composition, source, volume of the unit cell
"MnNiSb (F-43m, 12 atoms per cell, single crystal)", measured, "208.5 Å³, or 17.38 Å³ per atom"
"Na5Al3F14 (P4/mnc, Z = 2, diffraction)", measured, "511.7 Å³, or 11.63 Å³ per atom"
"MgCN2 (R-3m, hexagonal axes, Z = 3, powder X-ray diffraction)", measured, "131.1 Å³, or 10.93 Å³ per atom"
"Pr7Ni2Si5 (orthorhombic Pnma, Pnma, Z = 4, powder XRD)", measured, "1388 Å³, or 24.79 Å³ per atom"
"UH13C2Se2NO12 (P-1, Z = 2, 293 K, diffraction)", measured, "679.6 Å³, or 10.96 Å³ per atom"
"CsNbF6 (R-3, hexagonal axes, 24 atoms per cell, diffraction structure determination)", measured, "437.4 Å³, or 18.22 Å³ per atom"
"Au2Pb (cubic, Fd-3m, 24 atoms per cell)", measured, "497.9 Å³, or 20.75 Å³ per atom"
"Fe2Mo3O8 (P63mc, 26 atoms per cell, diffraction)", measured, "290.2 Å³, or 11.16 Å³ per atom"